DFT results

r²SCAN+U+rVV10 gives ferric bromide (FeBr3) (space group R$\bar{3}$, rhombohedral) an entropy of lattice vibrations at 50 K of 26.0 J/(mol K), an entropy of lattice vibrations at 100 K of 66.8 J/(mol K), an entropy of lattice vibrations at 200 K of 125.2 J/(mol K), an entropy of lattice vibrations at 298 K of 162.8 J/(mol K), an entropy of lattice vibrations at 600 K of 230.8 J/(mol K) and an entropy of lattice vibrations at 1000 K of 281.6 J/(mol K). In the lab, FeBr3 (R-3) shows a standard entropy of 173.7 J/(mol K) (298 K).
DFT (r2SCAN) gives Cu$_{2}$AsO$_{4}$Cl (space group P2$_{1}$/m, monoclinic) an entropy of lattice vibrations at 50 K of 15.2 J/(mol K), an entropy of lattice vibrations at 100 K of 52.8 J/(mol K), an entropy of lattice vibrations at 200 K of 125.6 J/(mol K), an entropy of lattice vibrations at 298 K of 183.2 J/(mol K), an entropy of lattice vibrations at 600 K of 303.2 J/(mol K) and an entropy of lattice vibrations at 1000 K of 400.8 J/(mol K).
DFT (r2SCAN) gives Al$_{6}$Sr$_{4}$O$_{12}$Se (space group I$\bar{4}$3m, cubic) an entropy of lattice vibrations at 50 K of 51 J/(mol K), an entropy of lattice vibrations at 100 K of 150 J/(mol K), an entropy of lattice vibrations at 200 K of 331 J/(mol K), an entropy of lattice vibrations at 298 K of 481 J/(mol K), an entropy of lattice vibrations at 600 K of 810 J/(mol K) and an entropy of lattice vibrations at 1000 K of 1083 J/(mol K).
r²SCAN+U predicts that braunite Mn$_{7}$SiO$_{12}$ has an entropy of lattice vibrations at 50 K of 14 J/(mol K), an entropy of lattice vibrations at 100 K of 66 J/(mol K), an entropy of lattice vibrations at 200 K of 210 J/(mol K), an entropy of lattice vibrations at 298 K of 342 J/(mol K), an entropy of lattice vibrations at 600 K of 634 J/(mol K) and an entropy of lattice vibrations at 1000 K of 876 J/(mol K). In experiments on it, the standard entropy is 416.4 J/(mol K) (braunite, powder, 298 K, adiabatic calorimetry).
DFT (r2SCAN) gives AlBa$_{2}$SbO$_{6}$ (space group Fm$\bar{3}$m, cubic) an entropy of lattice vibrations at 50 K of 10 J/(mol K), an entropy of lattice vibrations at 100 K of 45 J/(mol K), an entropy of lattice vibrations at 200 K of 128 J/(mol K), an entropy of lattice vibrations at 298 K of 200 J/(mol K), an entropy of lattice vibrations at 600 K of 354 J/(mol K) and an entropy of lattice vibrations at 1000 K of 476 J/(mol K).
r²SCAN+U predicts that CrFeMgO$_{4}$ (space group P4$_{1}$22, tetragonal) has an entropy of lattice vibrations at 50 K of 2.8 J/(mol K), an entropy of lattice vibrations at 100 K of 16.8 J/(mol K), an entropy of lattice vibrations at 200 K of 60.9 J/(mol K), an entropy of lattice vibrations at 298 K of 105.7 J/(mol K), an entropy of lattice vibrations at 600 K of 208.6 J/(mol K) and an entropy of lattice vibrations at 1000 K of 293.3 J/(mol K).
DFT (r2SCAN) gives LaYS3 (space group Pnma) an entropy of lattice vibrations at 50 K of 13.0 J/(mol K), an entropy of lattice vibrations at 100 K of 48.0 J/(mol K), an entropy of lattice vibrations at 200 K of 111.5 J/(mol K), an entropy of lattice vibrations at 298 K of 156.0 J/(mol K), an entropy of lattice vibrations at 600 K of 240.0 J/(mol K) and an entropy of lattice vibrations at 1000 K of 303.0 J/(mol K).
DFT (r2SCAN) predicts that Au$_{3}$SbS$_{3}$ (space group R3c, rhombohedral) has an entropy of lattice vibrations at 50 K of 65.1 J/(mol K), an entropy of lattice vibrations at 100 K of 129.5 J/(mol K), an entropy of lattice vibrations at 200 K of 220.5 J/(mol K), an entropy of lattice vibrations at 298 K of 282.8 J/(mol K), an entropy of lattice vibrations at 600 K of 399.7 J/(mol K) and an entropy of lattice vibrations at 1000 K of 487.9 J/(mol K).
r²SCAN+rVV10 gives potassium acid oxalate (KHC2O4) (space group P2$_{1}$/c, monoclinic) an entropy of lattice vibrations at 50 K of 17.6 J/(mol K), an entropy of lattice vibrations at 100 K of 50.4 J/(mol K), an entropy of lattice vibrations at 200 K of 104.0 J/(mol K), an entropy of lattice vibrations at 298 K of 144.8 J/(mol K), an entropy of lattice vibrations at 600 K of 236.8 J/(mol K) and an entropy of lattice vibrations at 1000 K of 320.8 J/(mol K).
DFT (r2SCAN) predicts that ZrIn3 (space group I4/mmm) has an entropy of lattice vibrations at 50 K of 22.8 J/(mol K), an entropy of lattice vibrations at 100 K of 66.4 J/(mol K), an entropy of lattice vibrations at 200 K of 126.8 J/(mol K), an entropy of lattice vibrations at 298 K of 164.8 J/(mol K), an entropy of lattice vibrations at 600 K of 233.2 J/(mol K) and an entropy of lattice vibrations at 1000 K of 284.0 J/(mol K).
DFT (r2SCAN) predicts that MnP-type PtGe (space group Pnma) has an entropy of lattice vibrations at 50 K of 10.4 J/(mol K), an entropy of lattice vibrations at 100 K of 29.6 J/(mol K), an entropy of lattice vibrations at 200 K of 58.2 J/(mol K), an entropy of lattice vibrations at 298 K of 76.8 J/(mol K), an entropy of lattice vibrations at 600 K of 110.8 J/(mol K) and an entropy of lattice vibrations at 1000 K of 136.2 J/(mol K).
DFT (r2SCAN) predicts that ScBa$_{2}$O$_{3}$F (space group I4mm, tetragonal) has an entropy of lattice vibrations at 50 K of 18.2 J/(mol K), an entropy of lattice vibrations at 100 K of 59.5 J/(mol K), an entropy of lattice vibrations at 200 K of 135.1 J/(mol K), an entropy of lattice vibrations at 298 K of 191.8 J/(mol K), an entropy of lattice vibrations at 600 K of 303.8 J/(mol K) and an entropy of lattice vibrations at 1000 K of 391.3 J/(mol K).
r²SCAN+rVV10 gives TcFr$_{2}$Cl$_{6}$ (space group Fm$\bar{3}$m, cubic) an entropy of lattice vibrations at 50 K of 72.9 J/(mol K), an entropy of lattice vibrations at 100 K of 158.4 J/(mol K), an entropy of lattice vibrations at 200 K of 282.6 J/(mol K), an entropy of lattice vibrations at 298 K of 365.4 J/(mol K), an entropy of lattice vibrations at 600 K of 517.5 J/(mol K) and an entropy of lattice vibrations at 1000 K of 630.9 J/(mol K).
DFT (r2SCAN) predicts that ZrCoAs (space group F-43m) has an entropy of lattice vibrations at 50 K of 3.9 J/(mol K), an entropy of lattice vibrations at 100 K of 21.0 J/(mol K), an entropy of lattice vibrations at 200 K of 57.0 J/(mol K), an entropy of lattice vibrations at 298 K of 83.4 J/(mol K), an entropy of lattice vibrations at 600 K of 133.5 J/(mol K) and an entropy of lattice vibrations at 1000 K of 171.3 J/(mol K).
DFT (r2SCAN) gives dicopper trioxide (Cu2O3) (space group Ia$\bar{3}$, cubic) an entropy of lattice vibrations at 50 K of 4.5 J/(mol K), an entropy of lattice vibrations at 100 K of 21.0 J/(mol K), an entropy of lattice vibrations at 200 K of 61.0 J/(mol K), an entropy of lattice vibrations at 298 K of 96.0 J/(mol K), an entropy of lattice vibrations at 600 K of 172.0 J/(mol K) and an entropy of lattice vibrations at 1000 K of 233.0 J/(mol K).
DFT (r2SCAN) predicts that CuAsSe (space group Pbcn, orthorhombic) has an entropy of lattice vibrations at 50 K of 14.1 J/(mol K), an entropy of lattice vibrations at 100 K of 40.2 J/(mol K), an entropy of lattice vibrations at 200 K of 81.6 J/(mol K), an entropy of lattice vibrations at 298 K of 109.2 J/(mol K), an entropy of lattice vibrations at 600 K of 160.2 J/(mol K) and an entropy of lattice vibrations at 1000 K of 198.0 J/(mol K).
DFT (r2SCAN) gives Heusler AlZrCu$_{2}$ (space group Fm$\bar{3}$m, cubic) an entropy of lattice vibrations at 50 K of 13.2 J/(mol K), an entropy of lattice vibrations at 100 K of 43.2 J/(mol K), an entropy of lattice vibrations at 200 K of 95.6 J/(mol K), an entropy of lattice vibrations at 298 K of 131.6 J/(mol K), an entropy of lattice vibrations at 600 K of 198.8 J/(mol K) and an entropy of lattice vibrations at 1000 K of 249.2 J/(mol K).
DFT (r2SCAN) predicts that tantalum hemicarbide (Ta2C) (space group Pnma, orthorhombic) has an entropy of lattice vibrations at 50 K of 4.5 J/(mol K), an entropy of lattice vibrations at 100 K of 20.7 J/(mol K), an entropy of lattice vibrations at 200 K of 49.8 J/(mol K), an entropy of lattice vibrations at 298 K of 71.4 J/(mol K), an entropy of lattice vibrations at 600 K of 117.0 J/(mol K) and an entropy of lattice vibrations at 1000 K of 153.6 J/(mol K). Experiment gives Ta2C (α, hexagonal, P-3m1) a standard entropy of 81.6 J/(mol K) (298 K).
r²SCAN+rVV10 gives RhSbS$_{4}$ (space group C2/m, monoclinic) an entropy of lattice vibrations at 50 K of 10.8 J/(mol K), an entropy of lattice vibrations at 100 K of 38.4 J/(mol K), an entropy of lattice vibrations at 200 K of 101.4 J/(mol K), an entropy of lattice vibrations at 298 K of 151.2 J/(mol K), an entropy of lattice vibrations at 600 K of 249.0 J/(mol K) and an entropy of lattice vibrations at 1000 K of 324.0 J/(mol K).
r²SCAN+U predicts that CrCoLa$_{2}$O$_{6}$ (space group R$\bar{3}$, rhombohedral) has an entropy of lattice vibrations at 50 K of 12 J/(mol K), an entropy of lattice vibrations at 100 K of 49 J/(mol K), an entropy of lattice vibrations at 200 K of 131 J/(mol K), an entropy of lattice vibrations at 298 K of 202 J/(mol K), an entropy of lattice vibrations at 600 K of 354 J/(mol K) and an entropy of lattice vibrations at 1000 K of 476 J/(mol K).
DFT (r2SCAN) predicts that YAgC$_{2}$O$_{6}$ (space group C2/c, monoclinic) has an entropy of lattice vibrations at 50 K of 25 J/(mol K), an entropy of lattice vibrations at 100 K of 71 J/(mol K), an entropy of lattice vibrations at 200 K of 150 J/(mol K), an entropy of lattice vibrations at 298 K of 209 J/(mol K), an entropy of lattice vibrations at 600 K of 339 J/(mol K) and an entropy of lattice vibrations at 1000 K of 451 J/(mol K).
DFT (r2SCAN) gives GaIrFeTi (space group F$\bar{4}$3m, cubic) an entropy of lattice vibrations at 50 K of 5.6 J/(mol K), an entropy of lattice vibrations at 100 K of 28.0 J/(mol K), an entropy of lattice vibrations at 200 K of 75.6 J/(mol K), an entropy of lattice vibrations at 298 K of 110.8 J/(mol K), an entropy of lattice vibrations at 600 K of 177.2 J/(mol K) and an entropy of lattice vibrations at 1000 K of 227.2 J/(mol K).
r²SCAN+rVV10 gives PuBr3-type dysprosium(III) chloride (DyCl3) an entropy of lattice vibrations at 50 K of 14.8 J/(mol K), an entropy of lattice vibrations at 100 K of 45.2 J/(mol K), an entropy of lattice vibrations at 200 K of 97.6 J/(mol K), an entropy of lattice vibrations at 298 K of 133.6 J/(mol K), an entropy of lattice vibrations at 600 K of 200.8 J/(mol K) and an entropy of lattice vibrations at 1000 K of 251.2 J/(mol K). Measurements on DyCl3 (monoclinic, AlCl3 type, C2/m) find a standard entropy of 175.4 J/(mol K) (298 K).
DFT (r2SCAN) gives InPt$_{2}$Zr$_{2}$Sb (space group I$\bar{4}$2d, tetragonal) an entropy of lattice vibrations at 50 K of 21.0 J/(mol K), an entropy of lattice vibrations at 100 K of 73.8 J/(mol K), an entropy of lattice vibrations at 200 K of 158.4 J/(mol K), an entropy of lattice vibrations at 298 K of 214.2 J/(mol K), an entropy of lattice vibrations at 600 K of 316.2 J/(mol K) and an entropy of lattice vibrations at 1000 K of 392.4 J/(mol K).
DFT (r2SCAN) gives ordered Ba$_{0.25}$Sr$_{0.75}$O (space group Cmmm, orthorhombic) an entropy of lattice vibrations at 50 K of 5.0 J/(mol K), an entropy of lattice vibrations at 100 K of 18.2 J/(mol K), an entropy of lattice vibrations at 200 K of 42.2 J/(mol K), an entropy of lattice vibrations at 298 K of 59.6 J/(mol K), an entropy of lattice vibrations at 600 K of 92.6 J/(mol K) and an entropy of lattice vibrations at 1000 K of 117.8 J/(mol K).
DFT (r2SCAN) predicts that MnCa$_{5}$S$_{6}$ (space group C2/m, monoclinic) has an entropy of lattice vibrations at 50 K of 22 J/(mol K), an entropy of lattice vibrations at 100 K of 96 J/(mol K), an entropy of lattice vibrations at 200 K of 244 J/(mol K), an entropy of lattice vibrations at 298 K of 349 J/(mol K), an entropy of lattice vibrations at 600 K of 550 J/(mol K) and an entropy of lattice vibrations at 1000 K of 701 J/(mol K).
r²SCAN+rVV10 predicts that MgPSe$_{2}$S (space group C2/m, monoclinic) has an entropy of lattice vibrations at 50 K of 15.5 J/(mol K), an entropy of lattice vibrations at 100 K of 47.5 J/(mol K), an entropy of lattice vibrations at 200 K of 104.5 J/(mol K), an entropy of lattice vibrations at 298 K of 146.0 J/(mol K), an entropy of lattice vibrations at 600 K of 227.5 J/(mol K) and an entropy of lattice vibrations at 1000 K of 289.5 J/(mol K).
DFT (r2SCAN) gives CuBe2GaS4 (space group I-42m) an entropy of lattice vibrations at 50 K of 11.2 J/(mol K), an entropy of lattice vibrations at 100 K of 44.0 J/(mol K), an entropy of lattice vibrations at 200 K of 114.4 J/(mol K), an entropy of lattice vibrations at 298 K of 174.4 J/(mol K), an entropy of lattice vibrations at 600 K of 299.2 J/(mol K) and an entropy of lattice vibrations at 1000 K of 398.4 J/(mol K).
r²SCAN+rVV10 predicts that C$_{3}$H$_{5}$N$_{9}$ (space group P$\bar{1}$, triclinic) has an entropy of lattice vibrations at 50 K of 22 J/(mol K), an entropy of lattice vibrations at 100 K of 60 J/(mol K), an entropy of lattice vibrations at 200 K of 122 J/(mol K), an entropy of lattice vibrations at 298 K of 178 J/(mol K), an entropy of lattice vibrations at 600 K of 328 J/(mol K) and an entropy of lattice vibrations at 1000 K of 484 J/(mol K).
DFT (r2SCAN) predicts that WHfMgO$_{6}$ (space group P4$_{2}$nm, tetragonal) has an entropy of lattice vibrations at 50 K of 11.7 J/(mol K), an entropy of lattice vibrations at 100 K of 39.6 J/(mol K), an entropy of lattice vibrations at 200 K of 106.2 J/(mol K), an entropy of lattice vibrations at 298 K of 165.6 J/(mol K), an entropy of lattice vibrations at 600 K of 297.9 J/(mol K) and an entropy of lattice vibrations at 1000 K of 406.8 J/(mol K).
r²SCAN+U gives Ca$_{3}$Mn(SO$_{4}$)$_{2}$(OH)$_{6}$·3H$_{2}$O (space group P6$_{3}$/mmc, hexagonal) an entropy of lattice vibrations at 50 K of 28 J/(mol K), an entropy of lattice vibrations at 100 K of 119 J/(mol K), an entropy of lattice vibrations at 200 K of 318 J/(mol K), an entropy of lattice vibrations at 298 K of 490 J/(mol K), an entropy of lattice vibrations at 600 K of 896 J/(mol K) and an entropy of lattice vibrations at 1000 K of 1256 J/(mol K).
DFT (r2SCAN) predicts that potassium yttrium pyrophosphate (KYP2O7) (space group P2$_{1}$/c, monoclinic) has an entropy of lattice vibrations at 50 K of 25 J/(mol K), an entropy of lattice vibrations at 100 K of 73 J/(mol K), an entropy of lattice vibrations at 200 K of 155 J/(mol K), an entropy of lattice vibrations at 298 K of 222 J/(mol K), an entropy of lattice vibrations at 600 K of 372 J/(mol K) and an entropy of lattice vibrations at 1000 K of 499 J/(mol K).